{"compound": "marcasite-type RuTe₂", "method": "DFT-r2SCAN", "slope of wavenumber versus pressure for the highest mode at the Brillouin zone centre [cm⁻¹ per GPa]": 3.63, "Grüneisen parameter γ of the highest Γ-point mode": 1.77, "pressure-induced shift rate of the highest-frequency Raman peak [cm⁻¹ per GPa]": 3.03, "lowest Grüneisen coefficient of Brillouin-zone-centre vibrations with frequencies exceeding 50 cm⁻¹": 0.38, "bulk modulus K under hydrostatic loading [GPa]": 115, "highest zone-centre vibrational wavenumber excluding the longitudinal-optical (LO) shift [cm⁻¹]": 235, "lab value": "RuTe2 (Pa-3): highest zone-centre phonon = 247 cm⁻¹ (single crystal, 80 K, far-infrared reflectance peak)"}